DFT results

Crystal	Space group	System	Functional	Remark	Result	expt.
1L-Mg(OH)2/1L-GaS	-	-	r2SCAN+rVV10 with HSE06 band edges	this method failed a lab check: barrier for holes	valence band discontinuity ΔE_v (positive if higher in GaS) -1.17 eV	-
CoZnZr4	P4/mcc, no. 124	-	r²SCAN	-	local magnetic moment on Co 0.40 μB	-
MgGa2Se4	Fd-3m	-	GGA-PBEsol	-	computed minimum direct band gap 0.780 eV	MgGa2Se4 (defect chalcopyrite-like, tetragonal, I-4): band gap 2.96 eV (powder, 300 K, UV-Vis-NIR diffuse reflectance)
Zr2Pd3Cu4	C2/m	-	r²SCAN	-	small-sphere absorption in water over the 400–700 nm range 11 μm²/μm³; small-sphere absorption in water over the 700–1350 nm range 5.2 μm²/μm³	-
BaCuSb	P6_3/mmc, no. 194	-	r2SCAN+rVV10	-	elastic modulus c11 108 GPa; elastic modulus c12 30.7 GPa; elastic modulus c13 29.1 GPa; elastic modulus c33 75.1 GPa; elastic modulus c44 32.6 GPa	-
Na3Y3HfSe8	R-3m	-	r2SCAN+rVV10	-	electron effective mass 0.65 m₀	-
CSbTi2	P6_3/mmc, no. 194	-	GGA-PBEsol	-	lowest q = 0 optical phonon frequency ν_opt (minus sign if imaginary) 80.29 1/cm	-
monoclinic O2Zr	P2_1/c, no. 14	(Sc_Zr–F_i) defect complex	r²SCAN	Sc_Zr–F_i(0) can rearrange into a lower defect; the host may rearrange around Sc_Zr–F_i(0); Sc_Zr–F_i can rearrange into a lower defect	(0/2−) transition level above the valence band 0.61 eV	-